First-principles data

half-Heusler HfPtGe in F$\bar{4}$3m / DFT-r2SCAN / theoretical smallest valence-to-conduction band gap at the same k-point 1.589 eV
lutetium oxyselenide in P$\bar{3}$m1, using the Y$_2$O$_2$Se cell parameters / sX-LDA / theoretical smallest valence-to-conduction band gap at the same k-point 2.446 eV
Cs2HgSiSe4 in I-42m / r2SCAN+SOC / theoretical smallest valence-to-conduction band gap at the same k-point 2.141 eV
SrCo4Ge6, (001) film, about 8 Å thick (on the ordered crystal's own axes), with Si for the outermost Ge / vdW-DF-cx (remark: doubtful: the gap is so narrow that the bands may be crossed or inverted) / theoretical smallest valence-to-conduction band gap at the same k-point 0.076 eV
CH$_4$N$_2$Se in Pmc2$_1$, +5.4% shear, axes [100] and [001] / DFT-r2SCAN / theoretical smallest valence-to-conduction band gap at the same k-point 3.296 eV
Cd$_5$Hg$_2$S$_6$Se in Imm2, uniaxial strain ∥ [100]: +1% / DFT-HSE06 / theoretical smallest valence-to-conduction band gap at the same k-point 1.219 eV / elastic strain energy 0.417 meV per atom / uniaxial stress σ (positive in tension) 0.514 GPa
Al$_2$Se$_5$ in I4/m, uniaxial strain ∥ [100]: +1% / AM05 / theoretical smallest valence-to-conduction band gap at the same k-point 1.832 eV
C$_2$H$_6$N$_{10}$O$_2$ in P$\bar{1}$, at 3 GPa / HSE06+D3 / theoretical smallest valence-to-conduction band gap at the same k-point 4.475 eV
Sn$_2$SiGeO$_8$ in I$\bar{4}$m2 / DFT-HSE06 / theoretical smallest valence-to-conduction band gap at the same k-point 3.605 eV
AlBN$_2$ in P$\bar{4}$m2, +1% biaxial strain parallel to (001) / rSCAN / theoretical smallest valence-to-conduction band gap at the same k-point 3.627 eV
alpha-MoO3 in Pnma / DFT-HSE06 / theoretical smallest valence-to-conduction band gap at the same k-point 4.232 eV [expt.: MoO3 (orthorhombic alpha-MoO3, Pnma): smallest direct gap = 3.2 eV (nanostructure, diffuse reflectance spectroscopy)]
Hf2N2S in P-3m1, at 8 GPa / DFT (LDA) / theoretical smallest valence-to-conduction band gap at the same k-point 1.869 eV
Cs2PdS2 in Immm / SCAN / theoretical smallest valence-to-conduction band gap at the same k-point 1.723 eV
Hf$_3$GeO$_8$ in Pmmm / DD-r2SCANH / theoretical smallest valence-to-conduction band gap at the same k-point 4.258 eV
indium gallium zinc oxide in R3m / B3LYP / theoretical smallest valence-to-conduction band gap at the same k-point 3.277 eV [expt.: InGaZnO4 (R-3m): band gap = 3.27 eV (powder, optical gap)]
calcium monotelluride in F$\bar{4}$3m, at 1.5 GPa / DFT (LDA) / theoretical smallest valence-to-conduction band gap at the same k-point 2.986 eV